Calculations on Ga migration by the interstitial mechanism in ZnS (zinc-blende, charge +3) with RPA+ on HSE06's orbitals (remark: this method missed its lab check) yield a barrier to long-range migration in 3D of 2.18 eV.

With HSE06, we obtain for a neutral vacant Y site (VY) in YRh2Sn (P63/mmc) (cell size N_atoms = 32) a D(E) averaged from about 0.4 eV below to about 0.4 eV above EF of 0.503 states/eV per atom.

With r²SCAN, we obtain for Y6PdSe2S3 (C2/m) a Vzz at the Se nucleus of 2.26 ×10²¹ V/m² and an asymmetry parameter of the electric field gradient at Se of 0.26.

Calculations on Gd3AgSnS7 (P63) with r²SCAN yield a saturation magnetization of 0.31 T.

Calculations on ordered KNaTe0.5S0.5 (P4mm) with r²SCAN+rVV10 shifted to the HSE06 gap yield a long-wavelength limit of the optical refractive index n∞ of 1.96, an electronic part of the relative permittivity (εel) of 3.83, a n(589 nm) of 2.06, a long-wavelength refractive-index anisotropy of 0.035, a refractive-index anisotropy at 589 nm of 0.041 and an Abbe value of 12.

With r²SCAN, we obtain for La2MgNi9 (R3m) an average Bader charge of La of 1.29 e, an average Bader charge of Mg of 1.54 e and an average Bader charge of Ni of -0.46 e.

Calculations on NaLa2NbO6 (R3) with optB88-vdW yield a CBM effective mass of 2.87 m₀.

Calculations on YMgGaO4 (Pnma) (ion: Mn2+) with a hybrid's calculation of manganese's light (HSE06 ΔSCF on r²SCAN+U's structure, scaled to measurement) yield a Mn²⁺ photoluminescence (PL) energy of 1.62 eV.

With r²SCAN, we obtain for ScCu2Zn (P63/mmc) a bulk modulus B of 110 GPa.

Calculations on Ti2NbSi (Cmcm) with r²SCAN yield an ωp of 3.05 eV, a Fermi-surface rms average of vF of 2.96 ×10⁵ m/s, a ρλ of 16.6 ×10⁻¹⁶ Ω m², a min. plasma freq. of 2.45 eV, a maximum plasma frequency of 3.46 eV and a product of bulk resistivity and mean free path (ρ0λ) along the optimal axis of 13.1 ×10⁻¹⁶ Ω m².

Calculations on CaInNpCl6 (P-31c) with r²SCAN+U yield a minimum calcium–chlorine bond distance d_min of 2.74 Å, a minimum neptunium–chlorine bond distance d_min of 2.77 Å and a minimum indium–chlorine bond distance d_min of 3.21 Å.

Calculations on AlB2-type YSi2(10-10) on a CuInTe2(103) substrate, fit 3 with r²SCAN+rVV10 yield a d_min (film–substrate) of 2.28 Å and a dipole-induced potential shift at the interface of -0.232 eV.

With HSE06, we obtain for NiSiO3 (nickel metasilicate) (C2/c) a unit cell dimension a of 10.01 Å, a cell parameter along the b axis of 8.814 Å and a unit-cell parameter c of 5.307 Å.

Calculations on Ba3Fe2NbO9 (P-3m1) (T/K = 300) with r²SCAN+U (remark: metallic, and in good metals electrons carry most of the heat; the lattice part leaves out scattering by electrons, so may be too high) yield a lattice thermal conductivity of 4.1 W/m·K, a lattice thermal conductivity κ_pure of isotopically pure material of 4.1 W/m·K, a κph with boundary scattering for 100 nm grains of 3.4 W/m·K, a lattice contribution to the thermal diffusivity of 1.5 mm²/s, a constant-volume heat capacity of 2.67 MJ/(m³ K) and a heat-capacity-weighted anharmonic phonon linewidth as a percentage of frequency of 4.8.

With r²SCAN+rVV10, we obtain for InI(001) on a SnS(100) substrate a work of interfacial separation of 0.349 J/m^2, a d_min (film–substrate) of 3.32 Å and a dipole-induced potential shift at the interface of 0.262 eV.

Calculations on V2WGe2Si4 (C222) with r²SCAN yield an electron-phonon coupling constant λ of 0.275 and an electron MFP at 300 K of 7.435 nm.

With r²SCAN, we obtain for Cs2Am(AsO4)2 (I41/amd) an E above hull of 36 meV per atom, an atomisation energy per atom of 4.44 eV/atom, a ρ of 5.46 g/cm^3 and a formation enthalpy with spin-orbit coupling of -1.997 eV/atom.

Calculations on LaAg4In (F-43m) with HSE06 yield a theoretical minimum direct band gap of 0.641 eV, an arithmetic mean of the Voigt and Reuss shear moduli of 35.09 GPa, a Hill-averaged Young's modulus of 91.32 GPa, a C11 of 111.9 GPa, a C12 of 58.91 GPa and a C44 of 42.36 GPa.

Calculations on holes in HgZnS2 (I-42d) with r²SCAN + spin-orbit coupling (remark: The undoped crystal's own electrons and holes change the coefficient by 10 μV/K or more up to 10¹⁸ per cm³ at 900 K, and the second set's often at heavier doping and lower temperature too. Those values hang on the gap, and on giving electrons and holes the same relaxation time. r2SCAN usually makes a gap too narrow. HSE06 gives these bands a gap of 1.62 eV) yield a thermopower at 300 K for a doping level of 1e+18 cm⁻³ of 544 μV/K, a thermopower at 300 K for a doping level of 1e+19 cm⁻³ of 351 μV/K, a thermopower at 300 K for a doping level of 1e+20 cm⁻³ of 185 μV/K and a thermopower at 300 K for a doping level of 1e+21 cm⁻³ of 62 μV/K.

With r²SCAN+rVV10, we obtain for Sn5Te4Se (I4/mmm) an elastic tensor component C11 of 87.6 GPa, an elastic tensor component C12 of 51.4 GPa, an elastic tensor component C13 of 3.5 GPa, an elastic tensor component C33 of 135 GPa, an elastic tensor component C44 of 17.2 GPa and an elastic tensor component C66 of 67.0 GPa.

With r²SCAN+U+rVV10, we obtain for CuMn5O12 (C2/m) a minimum copper–oxygen bond distance d_min of 1.85 Å and a minimum manganese–oxygen bond distance d_min of 1.89 Å.

With HISS+SOC, we obtain for ordered Mg0.2Cd0.4Zn0.4S (010) (Cm) (3.9 Å thick film) an E_vac − E_CBM of 3.10 eV.

With PBEsol, we obtain for Ra3Sr3S2O4 (P-1) a hole effective mass (harmonic mean over directions) of 0.914 m₀, an arithmetic mean of the Voigt and Reuss shear moduli of 26.07 GPa, a Hill-averaged Young's modulus of 64.24 GPa, a Γ-point frequency of the computational cell's topmost phonon branch of 364.2 cm-1, a Poisson's ratio from the Hill-averaged bulk and shear moduli of 0.232 and a longitudinal wave velocity of the polycrystalline aggregate of 3.458 km s⁻¹.

Calculations on a Ta dopant on a Zr site (TaZr) in Zr(PO4)F (C2/c) (at the allowed chemical potentials that minimize its formation energy) with r²SCAN with HSE06 band edges yield an E_f(q = +1, EF = E_VBM) of -2.78 eV, an E_f(q = 0, EF = E_VBM) of 1.78 eV and an E_f(q = -1, EF = E_VBM) of 7.47 eV.

Calculations on HfNb (P21/m) with HSE06 yield a wavenumber of the lowest-lying optical phonon at the Brillouin zone centre (negative if imaginary) of 45.24 cm-1.

With r²SCAN, we obtain for Ba2Cu4SnSb3 (P-4m2) a density of states at the Fermi level with spin-orbit coupling of 0.30 per eV per atom.

Calculations on CaCu2Zn4 (I4/mmm) with r²SCAN yield an interband imaginary permittivity ε″ at 3 eV of 14 and an interband imaginary permittivity ε″ at 5 eV of 5.1.

With r²SCAN, we obtain for LaPN2 (C2/c) (T/K = 600) a κL along a of 2.4 W/m·K, a b-axis lattice thermal conductivity of 1.9 W/m·K and a lattice thermal conductivity along the c axis of 2.7 W/m·K.

With r²SCAN+rVV10, we obtain for Tl(0001) on MgCO3(10−14) (calcite structure) (remark: this method failed a lab check: a work of adhesion's change between two substrates) a work of separation (WoS) of 0.30 J/m^2, a work of adhesion (capped at twice the metal surface energy) of 0.30 J/m^2 and a Young's contact angle of 112 degrees.

With r²SCAN with HSE06 band edges, we obtain for a Se antisite on the As site (SeAs) in beta-LiAsSe2 an emission FWHM at 300 K for electron capture in charge state 0 of 0.28 eV.

Calculations on K2Cu2ThTe4 (C2/m) with r²SCAN+rVV10 yield an energy offset between the first and second valence bands of 0.25 eV.

Calculations on HgIr2S4 (Fd-3m) with r²SCAN yield a Hg 5d PDOS per atom integrated over occupied states of 9.9, a VBM-referenced center of mass of the occupied Hg 5d partial DOS of -6.97 eV, an Ir 5d PDOS per atom integrated over occupied states of 7.6, a VBM-referenced center of mass of the occupied Ir 5d partial DOS of -2.64 eV, a S 3p PDOS per atom integrated over occupied states of 4.5 and a VBM-referenced center of mass of the occupied S 3p partial DOS of -4.10 eV.